Compound & Space group & System & Theory & Remark & Result & experiment \\
\hline
rhombohedral RbNa$_{3}$TiS$_{4}$ & R3m, rhombohedral & - & an optimally tuned hybrid (PBE-based, with a spin-orbit correction) & - & computed energy difference ΔE$_{g}$ between the smallest direct and fundamental band gaps using the optimally tuned (OT) hybrid 0.08 eV & - \\
tetragonal Li$_{2}$Sc$_{2}$Zr$_{2}$Pt$_{5}$ & I4/mmm, tetragonal & - & r²SCAN & - & solar absorptance of a flat surface 42 %; plasmonic figure of merit −ε′/ε″ at 633 nm 0.47; reflectivity at 633 nm 53 %; visible light transmittance of a film 10 nm thick 46 %; variation of reflectance R with polarisation at 633 nm 9 points; middle principal plasma frequency normalised by the highest 1 & - \\
half-Heusler MnAuSn & - & transition: Curie & PBE linear response & - & Curie-Weiss temperature from linear response 897 K; linear-response magnon bandwidth W 137 meV & - \\
orthorhombic nickel chloride & Pnnm, orthorhombic & - & r²SCAN+U & - & density ρ 3.70 g/cm³; energy above the lowest-energy combination of other phases 69 meV/atom & NiCl2 (R-3m): density = 3.55 g/cm³ \\
orthorhombic CoFeF$_{6}$ & Imma, orthorhombic & - & r²SCAN+U & - & density ρ 2.81 g/cm³; energy above the lowest-energy combination of other phases 32 meV/atom & - \\
rhombohedral KBe$_{2}$BO$_{3}$F$_{2}$ & R32, rhombohedral & relaxed from the R32 structure & SevenNet-0 (machine-learned potential) & - & E$_{f}$ -2.9 eV atom⁻¹ & - \\
monoclinic MnSbS$_{2}$Br & C2/m, monoclinic & - & r²SCAN+rVV10 & - & density ρ 4.67 g/cm³; energy above the lowest-energy combination of other phases -28 meV/atom; energy of cohesion 3.56 eV atom⁻¹ & - \\
orthorhombic TbCrB$_{4}$ & Cmmm, orthorhombic & - & GGA-PBE & - & bulk modulus B$_{0}$ 209 GPa & - \\
orthorhombic U$_{3}$Fe$_{2}$Si$_{7}$ & Cmmm, orthorhombic & - & r²SCAN & - & density ρ 8.58 g/cm³; DOS at the Fermi level 0.69 per eV per atom & density = 8.6 g/cm³ (X-ray density, X-ray diffraction) \\
rhombohedral calcium nitride bromide & R$\bar{3}$m, rhombohedral & neutral Br interstitial (Br$_{\mathrm{i}}$), biaxial ε$_{∥}$ = +2.25%, (0001) plane in the ordered lattice's basis, cell size 28 atoms, μ$_{i}$ at pure-element values & DFT-LDA & doubtful: it includes the strain energy of another functional's geometry & defect formation enthalpy ΔH$_{f}$ 1.6 eV & - \\
tetragonal Hg$_{2}$MnF$_{6}$ & P4$_{2}$/mnm, tetragonal & - & r²SCAN+U & - & computed energy band gap 0.4 eV & - \\
rhombohedral Hg$_{2}$AsI & R3m, rhombohedral & sheet, 2 ML & PBE+D3(BJ) & - & cleaving energy 0.3 J/m2 & - \\
KBH4 & F-43m & - & GGA-PBEsol & - & highest longitudinal piezoelectric stress constant 0.18 C m⁻²; d$_{33}$,max 15.3 pC/N; highest longitudinal piezoelectric g constant 392.2 mV m/N; max. piezoelectric shear coefficient d$_{shear}$ 26.5 pC/N; hydrostatic piezoelectric strain constant 0.0 pC/N; largest squared coupling factor of the longitudinal thickness mode 4.5 % & - \\
hexagonal CsLa$_{2}$Te$_{3}$ & P$\bar{6}$m2, hexagonal & - & BEEF-vdW & - & magnetic moment 0.1 μ_B/atom & - \\
monoclinic WMoS$_{2}$Te$_{2}$ & Cm, monoclinic & sheet, 2 ML & PET-OMat-S+D3(BJ) (machine-learned potential) & - & cleaving energy 0.5 J/m2 & - \\
hexagonal TiAlB$_{4}$ & P6/mmm, hexagonal & - & phonons alone in r²SCAN, at 300 K & - & electron mean free path λ at room temperature (r2SCAN) 11.0 nm & - \\
C49 hafnium disilicide & Cmcm, orthorhombic & - & linear response in r²SCAN & - & electron-phonon coupling constant λ 0.25 & - \\
tetragonal ZnBe$_{2}$I$_{4}$Br$_{2}$ & P4$_{2}$/m, tetragonal & - & r²SCAN+rVV10 & - & mean effective mass m* of the heavier charge carrier 2.33 m₀; average effective mass m* of the heavier charge carrier relative to that of the lighter one 2.62 & - \\
K2ReF6 & P-3m1 & - & r²SCAN & - & magnetic moment 0.0 μ_B/atom & - \\
SrSi & Cmcm & - & GGA-PBE & - & DOS within ~0.2 eV of E$_{F}$ 0.373 states/eV per atom; ⟨v$_{F}$⟩ 3.601 10⁵ m/s; isotropically averaged Drude plasma energy 2.619 eV; orientationally averaged ρλ figure of merit 33.76 10⁻¹⁶ Ω m² & - \\
tetragonal VRe$_{2}$ & I4/mmm, tetragonal & - & GGA-PBE & - & density ρ 16.35 g/cm³; energy above the lowest-energy combination of other phases 59 meV/atom; energy of cohesion 7.20 eV atom⁻¹; DOS at the Fermi level 0.75 per eV per atom & - \\
InI & Fm-3m & - & r²SCAN+rVV10 & - & computed smallest direct gap 1.21 eV & - \\
chalcopyrite silver aluminum telluride & - & - & GGA-PBEsol & - & bulk modulus B$_{0}$ 50 GPa & - \\
Zn2In(BO3)Br2 & R32 & - & r²SCAN & - & E$_{f}$ -1.6 eV atom⁻¹ & - \\
Be2(HSO4)2(SO4) & P1 & - & GGA-PBE & - & E$_{f}$ -1.5 eV atom⁻¹ & - \\
hexagonal boron arsenide & P$\bar{6}$m2, hexagonal & - & rev-vdW-DF2 & doubtful & harmonic mean of the directional hole effective masses 0.289 m₀ & - \\
monoclinic MgAu$_{2}$O$_{4}$ & P2$_{1}$/c, monoclinic & NSP calculation & r²SCAN & - & density ρ 9.35 g/cm³; energy of cohesion 3.82 eV atom⁻¹ & - \\
orthorhombic Cs$_{2}$CuNbSe$_{4}$ & Fddd, orthorhombic & - & GGA-PBEsol & - & cell parameter a 5.720 Å; unit-cell parameter b 14.46 Å; c 25.17 Å; density ρ 4.712 g/cm³; mean nearest-neighbor separation 2.720 Å; min. internuclear distance 2.409 Å & a = 5.804, b = 14.486, c = 25.418 Å (293 K, X-ray diffraction, on the paper's own axes) \\
orthorhombic RuAsP & Pmn2$_{1}$, orthorhombic & - & r²SCAN & - & exothermicity of the O$_{2}$ uptake reaction 5.31 eV per molecule; gravimetric O$_{2}$ uptake in the first step 9.7 % & - \\
trigonal scandium diiodide & P$\bar{3}$m1, trigonal & wavelength: 633, thickness: 10 & GGA-PBEsol & - & minimum plasma energy over polarizations 0.80 eV; optical transmission window width above the lowest-energy plasmon 1.20 eV; reflectivity at 633 nm 9 %; plasmonic figure of merit −ε′/ε″ at 633 nm 0.00; L* 43; a* (+ red, − green) 1 & - \\
MnNb4N5 & R-3m & species: N2, start: crystal & r²SCAN & the crystal is unstable & mean ΔE for complete N$_{2}$ loss 4.72 eV per molecule & - \\
CuFe3O6 & R3 & - & HSE & - & computed energy band gap 1.8 eV & - \\